- monoclinic CeCo₂CmO₆ (P2₁): r2SCAN+U volume per atom 12 Å3/atom
- orthorhombic BeZnMgO₃ (Pmn2₁): r²SCAN volume per atom 9 Å3/atom
- Ni5AuCu4Bi2 (Cm): r²SCAN volume per atom 14 Å3/atom
- tetragonal ZnAu₄Sc₃ (P4/mmm): r²SCAN volume per atom 18 Å3/atom
- monoclinic C₇H₉NOS (P2₁/c): r2SCAN+rVV10 volume per atom 10 Å3/atom
- orthorhombic Bi₂In₂CuAg (F222): r²SCAN volume per atom 24 Å3/atom
- orthorhombic Zn₆AuAg₂Hf₃ (Immm): r²SCAN volume per atom 16 Å3/atom
- hexagonal Ga₂Ni₄TaSc (P6̄m2): HISS volume per atom 14 Å3/atom
- orthorhombic ScCuGeSe₃ (Cmcm): r²SCAN volume per atom 22 Å3/atom
- cubic strontium sulphoaluminate (Sr₄Al₆O₁₂(SO₄)) (I4̄3m): r²SCAN volume per atom 16 Å3/atom; vs expt.: volume 15.38 Å³/atom (diffraction)
- trigonal BiLiSe₂ (P3̄m1): r2SCAN+rVV10 volume per atom 24 Å3/atom
- tetragonal yttrium dicarbide, +2% uniaxial strain along [110]: r²SCAN volume per atom 14 Å3/atom; vs expt.: unstrained YC2 (I4/mmm): volume 13.95 Å³/atom (diffraction)